trigonal Cu3Ag2Co (#156) was studied in GGA-PBEsol, where its theoretical band gap equals 0.00 eV.
Within HISS, monoclinic V3Ti2Si4 (010) (#14) (thickness t = 12.8 Å) is found to have a theoretical band gap of 0.00 eV.
rhombohedral In2Sb2S3Se3 (#160) was studied in TM, where its theoretical band gap equals 0.93 eV.
fergusonite NbLaO4 was studied in HSEsol, where its theoretical band gap equals 5.18 eV. Measurements on NbLaO4 (C2/c) find a band gap of 4.35 eV (monoclinic fergusonite, powder, UV-vis diffuse reflectance).
Within r²SCAN+U, orthorhombic MnNiO2 (#58) is found to have a theoretical band gap of 1.81 eV.
Within HSE, orthorhombic Al4CO4 (#36) (-1% [100] uniaxial strain) is found to have a theoretical band gap of 5.24 eV.
Within HSE, monoclinic Pa2TlNa3Te6 (#12) is found to have a theoretical band gap of 1.08 eV.
Within r²SCAN+rVV10, NbI2Br2 (Immm) is found to have a theoretical band gap of 1.04 eV.
monoclinic CeSbBr6 (#12) was studied in HSE, where its theoretical band gap equals 3.17 eV.
rhombohedral Ag3RbCs2P2 (#166) was studied in HSE, where its theoretical band gap equals 2.10 eV.
Bi3SeCl7 (P3m1) was studied in vdW-DF-cx, where its theoretical band gap equals 2.41 eV.
orthorhombic InS (#58) ((001)-plane biaxial strain: +1%, cell clamped out of plane) was studied in HSE, where its theoretical band gap equals 2.21 eV. Measurements on unstrained InS (orthorhombic, Pnnm) find a band gap of 2.07 eV (4.2 K).
Within HSE, monoclinic VNbO4 (#14) is found to have a theoretical band gap of 2.61 eV.
tetragonal PtBaGe3 (#107) was studied in WC, where its theoretical band gap equals 0.00 eV.
Within HSE, monoclinic LiC2Se2 (#12) is found to have a theoretical band gap of 1.24 eV.
Within HSE, orthorhombic Ga3ZrHf2 (#65) is found to have a theoretical band gap of 0.00 eV.
K2Na4Be2O5 (P42/mnm) was studied in HSE, where its theoretical band gap equals 4.14 eV.
Sr2Al2TiO7 (P-421m) was studied in HSE, where its theoretical band gap equals 5.50 eV.
trigonal Ru2SrO6 (#162) was studied in HSE, where its theoretical band gap equals 2.35 eV. Experimentally, Ru2SrO6 (P-31m) has a band gap of 0.4 eV (single crystal, 10 K, Ru L3 RIXS).
trigonal VCsSbI6 (#149) was studied in HSE, where its theoretical band gap equals 2.89 eV.
Within HSE, Li2BaAsP (I4mm) is found to have a theoretical band gap of 0.82 eV.
trigonal ZnHg5Se2Te4 (#156) was studied in r²SCAN, where its theoretical band gap equals 0.00 eV.
Within r²SCAN, orthorhombic EuK2F5 (#62) is found to have a theoretical band gap of 1.01 eV.
trigonal HfLiKF6 (#163) was studied in HSE, where its theoretical band gap equals 9.77 eV.